Calculations on Zn$_2$TeO$_5$ (C2/c) with DFT-r2SCAN yield a cell volume per atom of 11.2 A^3/atom.
With DFT-PBEsol, we obtain for Mg2CoSn (P63/mmc) (+1% uniaxial strain along [11-20]) a cell volume per atom of 17.9 A^3/atom.
Calculations on LaAg2Al4Si (P4/nmm) with DFT-r2SCAN yield a cell volume per atom of 19.4 A^3/atom.
With DFT-PBEsol, we obtain for LaIrH$_6$ (R$\bar{3}$m) a cell volume per atom of 9.0 A^3/atom.
Calculations on wurtzite BeS with DFT-r2SCAN yield a cell volume per atom of 14.5 A^3/atom.
With DFT-HSE06, we obtain for Bi$_2$CN$_2$O$_2$ (P$\bar{3}$m1) (biaxially strained by -1.2% in the (10$\bar{1}$0) plane) a cell volume per atom of 15.4 A^3/atom.
With DFT-HSE06, we obtain for CrMo$_2$Pd$_6$Zn$_3$ (Cmmm) (remark: not the ground state) a cell volume per atom of 14.6 A^3/atom.
Calculations on BaPt$_3$As$_3$ (Pm$\bar{3}$n) with DFT-r2SCAN yield a cell volume per atom of 23.3 A^3/atom.
Calculations on Ba$_2$NiSeO$_6$ (R$\bar{3}$m) with r²SCAN+U yield a cell volume per atom of 13.1 A^3/atom.
Calculations on Mn$_2$FeIr$_2$CoGa$_2$ (P$\bar{4}$m2) with DFT-PBEsol yield a cell volume per atom of 12.5 A^3/atom.
With r²SCAN+rVV10, we obtain for W$_4$Al$_3$B$_4$ (Immm) a cell volume per atom of 11.3 A^3/atom.
In the lab, Ba3AlHO4 (Pnma) shows a volume of 17.20 Å³/atom (293 K, diffraction). With DFT-r2SCAN, we obtain for Ba$_3$AlHO$_4$ (Pnma) a cell volume per atom of 17.3 A^3/atom.
Calculations on WMo$_3$ (P2/m) (uniaxial strain ∥ [001]: +0.75%) with DFT-r2SCAN yield a cell volume per atom of 15.8 A^3/atom.
Measurements on Ho4GaSbS9 (Aea2) find a volume of 21.48 Å³/atom (293 K, diffraction). With DFT-HSE06, we obtain for Ho4GaSbS9 (Aea2) a cell volume per atom of 21.7 A^3/atom.
Calculations on Y$_6$NiCu$_2$ (Immm) with DFT-r2SCAN yield a cell volume per atom of 24.6 A^3/atom.
Calculations on Bi6Fe2Ti3O18 (Cm) with r²SCAN+U yield a cell volume per atom of 13.2 A^3/atom.
With DFT-r2SCAN, we obtain for LiMnIn4S8 (Cm) a cell volume per atom of 21.9 A^3/atom.
With DFT-HSE06, we obtain for BaBiPO$_6$ (P312) a cell volume per atom of 14.5 A^3/atom.
Calculations on Ni$_6$GeAs (P4/mmm) with N12 yield a cell volume per atom of 10.9 A^3/atom.
With DFT-r2SCAN, we obtain for ThCr2Si2-type BaCo$_2$As$_2$ a cell volume per atom of 19.8 A^3/atom.
With r²SCAN+rVV10, we obtain for TlReCl$_6$ (R$\bar{3}$) a cell volume per atom of 24.8 A^3/atom.
With DFT-PBEsol, we obtain for InGaN$_2$ (P$\bar{4}$m2) (pressure: 10 GPa) a cell volume per atom of 12.6 A^3/atom.
With DFT-HSE06, we obtain for AlGaP2O8 (C2) a cell volume per atom of 15.2 A^3/atom.
Calculations on Sc3BSe6 (C2/m) with r²SCAN+rVV10 yield a cell volume per atom of 24.1 A^3/atom.
With DFT-r2SCAN, we obtain for Ba$_2$CaAs$_2$ (Ibam) a cell volume per atom of 35.9 A^3/atom.
Calculations on NiAuIn4 (P4/mmm) with r²SCAN+rVV10 yield a cell volume per atom of 21.1 A^3/atom.
As measured, Li2SrSnS4 (I-42m) has a volume of 21.94 Å³/atom (296 K, diffraction). Calculations on Li2SrSnS4 (I-42m) with DFT-r2SCAN yield a cell volume per atom of 22.4 A^3/atom.
With MACE-MPA-0 (machine-learned potential), we obtain for Ti$_4$Cd$_3$Hg (I4/mmm) a cell volume per atom of 18.6 A^3/atom.
With TM, we obtain for spinel Sn$_3$N$_4$ (Fd$\bar{3}$m) a cell volume per atom of 13.2 A^3/atom.
Calculations on Y$_2$CrPt$_3$Si$_4$ (P$\bar{4}$m2) with DFT-r2SCAN yield a cell volume per atom of 17.1 A^3/atom.
With DFT-HSE06, we obtain for CoPt7 (Fm-3m) (remark: doubtful) a cell volume per atom of 14.9 A^3/atom.
With DFT-r2SCAN, we obtain for Sc$_3$RhGaAl$_2$Ge$_2$ (Amm2) a cell volume per atom of 17.3 A^3/atom.